1. MgCd4Se5 (I-4): PBEsol+D3(BJ) hole mass (harmonic mean over directions) 0.244 m_e
2. tetragonal TlInTe2: r2SCAN+rVV10 bulk modulus 27 GPa; vs expt.: bulk modulus 19.4 GPa (tetragonal TlSe-type (B37), powder, high-pressure synchrotron XRD)
3. C4H10Cl3N2O2U (P-1): r2SCAN+rVV10 energy above hull 238 meV/atom, cohesive energy 4.35 eV/atom, density 2.77 g/cm³, formation energy with spin-orbit coupling -0.736 eV/atom
4. CaY2O4 (Pnma): DFT (r2SCAN) hole mass (along a) 1.9 m_e, hole mass (along c) 5.3 m_e, hole mass (along b) 6.3 m_e
5. CsNaTcO4 (I-4): hybrid DFT (HSE06) calculated least direct gap 2.10 eV
6. Na2Ni(SeO4)2·2H2O (P-1): hybrid DFT (HSE06) sizes of the largest moments within atomic spheres (Ni) 1.73 μB
7. VRh3(100) (Pm-3m)/Y3TaO7(010) (C222_1) junction: r2SCAN+rVV10 (remark: this method failed a lab check: work of separation) work of separation 1.54 J/m²
8. Ca2NiAuN (P4/mmm): DFT (r2SCAN) colour CIELAB (L*) 77, colour CIELAB (a*) -3, colour CIELAB (b*) 8, colour CIELAB (C*) 8
9. YIrGe2 (001) surface (Immm), terminated by 2 Y over 2 Ge and, on the other side, terminated by 2 Ge over 2 Ir: DFT (r2SCAN) mean surface energy 1.36 J/m², mean tensile surface stress averaged over directions 0.0 N/m
10. ZnHfN2 (P3m1), absolute temperature 600 K: DFT (r2SCAN) median free path (heat carriers) 13 nm, median speed (heat carriers) 3.0 km/s, median lifetime (heat carriers) 3.7 ps
11. ThMo2N5 (Pmmn): DFT (r2SCAN) energy of formation -0.92 eV/atom
12. Ba4O3 (P-43m): HSE06 + SOC undoped Seebeck coefficient (300 K) -236 μV/K, undoped Seebeck coefficient (600 K) -118 μV/K, undoped Seebeck coefficient (900 K) -66 μV/K
13. ordered Ga0.5Al0.5Sb (I-42d), Sb self-interstitial: hybrid DFT (HSE06) (remark: further charges may be stable) transition level above valence band (+1/-1) 0.68 eV, transition level below conduction band (+1/-1) 0.73 eV
14. ordered InAs0.5Sb0.5 (110) surface (Pmc2_1), 3.9 Å thick layer: DFT-PBEsol surface ionization energy 4.94 eV
15. V23C6 (Fm-3m): DFT (r2SCAN) volume 11.3 Å³/atom
16. InGaZnO4 (P2/m), defect pair of Al substituting for Ga and an In monovacancy, atomically ordered alloy: DFT (r2SCAN) (remark: the host may rearrange around Al_Ga–v_In(0); Al_Ga–v_In(-2) can rearrange into a lower defect; Al_Ga–v_In can rearrange into a lower defect) transition level above valence band (0/-2) 0.28 eV
17. double perovskite Sr2YBiO6: DFT (r2SCAN) highest phonon frequency 666 cm-1, mean phonon frequency 284 cm-1, Debye temperature of the mean phonon frequency 544 K, widest phonon gap 86 cm-1, zero point energy 52.7 meV/atom, isochoric specific heat at 298 K 0.365 J/(g K)
18. MnCoGe2 (C2/m): DFT (r2SCAN) energy of formation -0.07 eV/atom
19. Ag4Co (Ibam): PET-OMat-S (machine-learned potential) (remark: without LO-TO splitting) top optical phonon 224 cm-1
20. Y2Ni6B (R-3m): DFT (r2SCAN) absorption of a small sphere in water (400 to 700 nm) 14 μm²/μm³, absorption of a small sphere in water (700 to 1350 nm) 4.4 μm²/μm³
21. IrPtB (P2_1/m): DFT (r2SCAN) reflectance (450 nm) 53 %, reflectance (550 nm) 61 %, reflectance (633 nm) 67 %, reflectance (650 nm) 68 %
22. monoclinic ZrO2, interstitial As diffusion, -1 charge state: DFT (r2SCAN) migration barrier (within the (1 0 0) plane) 1.74 eV, upper bound on the migration barrier (in all three dimensions) 2.63 eV
23. BaAu6Al4 (P1): DFT (r2SCAN) states at Fermi level with spin-orbit coupling 0.27 per eV per atom
24. NaMnSi2O6 (C2/c), absolute temperature 600 K: r2SCAN+U frequency below which heat is carried in 100 nm grains (50%) 105 cm-1, frequency below which heat is carried in 100 nm grains (90%) 466 cm-1
25. RuGa3 (P4_2/mnm), H interstitial, Δμ at the growth limit of lowest defect ΔHf: r2SCAN with HSE06 band edges formation energy with Fermi level at valence band top (charge +1) 0.68 eV, formation energy with Fermi level at valence band top (charge -1) 1.95 eV
26. 4H-SiC (P63mc), Cl on C's site next to P on C's site: hybrid DFT (HSE06) net spin moment (charge +3) 1 μB, net spin moment (charge +2) 0 μB, net spin moment (charge +1) 1 μB, net spin moment (charge 0) 0 μB, net spin moment (charge -1) 1 μB
27. Mo2ZrCN2 (P3m1): PET-MAD-S 1.6 (machine-learned potential) lowest optical phonon at the zone centre (negative if imaginary) 88.51 cm⁻¹
28. AgCu4(AsO4)3 (C2/c): DFT (r2SCAN) rms displacement along one axis at 298 K (Ag) 0.131 Å, rms displacement along one axis at 298 K (Cu) 0.094 Å, rms displacement along one axis at 298 K (As) 0.075 Å, rms displacement along one axis at 298 K (O) 0.103 Å
29. TiSnNbO6 (P-31c): r2SCAN+U electrons per atom (filled shells, Ti 3d) 2.0, band centre from the Fermi level (filled shells, Ti 3d) -5.61 eV, electrons per atom (filled shells, Sn 5s) 0.9, band centre from the Fermi level (filled shells, Sn 5s) -7.63 eV, electrons per atom (filled shells, Sn 5p) 0.9, band centre from the Fermi level (filled shells, Sn 5p) -7.22 eV
30. Fr2PdH4 (P4_2/mnm): r2SCAN+rVV10 electrons per atom (filled shells, Pd 4d) 9.3, band centre from the valence band top (filled shells, Pd 4d) -1.18 eV, electrons per atom (filled shells, H 1s) 1.3, band centre from the valence band top (filled shells, H 1s) -1.68 eV
31. Sc2V2Ge2N (I4/mmm): r2SCAN + SOC orbital moments (spins along [1 −1 0], V) -0.020 μB, orbital moments (spins along [110], V) -0.020 μB
32. Pd8Ga2B (C2/m): DFT (r2SCAN) mean Bader charge (Pd) -0.20 e, mean Bader charge (Ga) 0.67 e, mean Bader charge (B) 0.25 e